Simulation summary

1. SrMgGe (Pnma): PET-OMAD-S (machine-learned potential) minimum optical phonon frequency ω_min at the Γ point (imaginary modes negative) 77.81 cm⁻¹, directionally averaged linear coefficient of thermal expansion (CTE) at 300 K 19.80 ppm/K, mean Gruneisen parameter ⟨γ⟩ (300 K) 1.506, CP(T = 300 K) 73.44 J/(mol K), standard entropy at 298.15 K 109.83 J/(mol K)
2. zircon-type yttrium orthovanadate (YVO4): GGA-PBEsol minimum optical phonon frequency ω_min at the Γ point (imaginary modes negative) 87.88 cm⁻¹, directionally averaged linear coefficient of thermal expansion (CTE) at 300 K 3.815 ppm/K, mean Gruneisen parameter ⟨γ⟩ (300 K) 0.664, CP(T = 300 K) 111.72 J/(mol K), standard entropy at 298.15 K 115.50 J/(mol K); vs experimental value: linear thermal expansion coefficient 7.3 10⁻⁶/K, heat capacity 104 J/(mol K) (single crystal, 300 K)
3. ScGa2AlN4 (P2/m): r²SCAN minimum optical phonon frequency ω_min at the Γ point (imaginary modes negative) 116.6 cm⁻¹, directionally averaged linear coefficient of thermal expansion (CTE) at 300 K 9.912 ppm/K, mean Gruneisen parameter ⟨γ⟩ (300 K) 2.211, CP(T = 300 K) 152.88 J/(mol K), standard entropy at 298.15 K 132.40 J/(mol K)
4. tellurium (Te) (P3_121), at 0.5 GPa: r²SCAN minimum optical phonon frequency ω_min at the Γ point (imaginary modes negative) 85.75 cm⁻¹, directionally averaged linear coefficient of thermal expansion (CTE) at 300 K 23.53 ppm/K, CTE perpendicular to c at 300 K 37.05 ppm/K, linear thermal expansivity along c at 300 K -3.523 ppm/K, mean Gruneisen parameter ⟨γ⟩ (300 K) 1.065, CP(T = 300 K) 25.06 J/(mol K); vs experimental value: Te (A8, P3121) at ambient pressure: linear thermal expansion coefficient 16.8 10⁻⁶/K (313 K), linear thermal expansion coefficient -1.6 10⁻⁶/K (along c); Te (P3121) at ambient pressure: Grüneisen parameter 1.28 (298 K); Te (P3221) at ambient pressure: linear thermal expansion coefficient 29.6 10⁻⁶/K (in the basal plane, 293 K, selected value from a critical compilation); Te (hexagonal (trigonal symmetry), P3121) at ambient pressure: heat capacity 6.14 cal/(mol K) (298 K)